- FeCr2O4 (Fd-3m, Z = 8, powder, lattice parameter determination at room temperature): unit-cell volume (measured) 587.6 Å³, or 10.49 Å³ per atom
- NbF5 (C2/m, Z = 8, diffraction): unit-cell volume (measured) 706.7 Å³, or 14.72 Å³ per atom
- TmAl2 (Cu2Mg type, Fd-3m, 24 atoms per cell): unit-cell volume (measured) 469.1 Å³, or 19.55 Å³ per atom
- Ba5Si3 (P4/ncc, 32 atoms per cell, 298 K, diffraction): unit-cell volume (measured) 1179 Å³, or 36.84 Å³ per atom
- TmTc2 (MgZn2 type (C14), P63/mmc, 12 atoms per cell): unit-cell volume (measured) 216.2 Å³, or 18.02 Å³ per atom
- GaTe4Mo4Se4 (F-43m, Z = 4, diffraction): unit-cell volume (measured) 1198 Å³, or 23.03 Å³ per atom
- C7H7NO3 (P-1, Z = 2, 150 K, diffraction): unit-cell volume (measured) 334.3 Å³, or 9.29 Å³ per atom
- LiSbO3 (Pnna, 20 atoms per cell, diffraction): unit-cell volume (measured) 215.6 Å³, or 10.78 Å³ per atom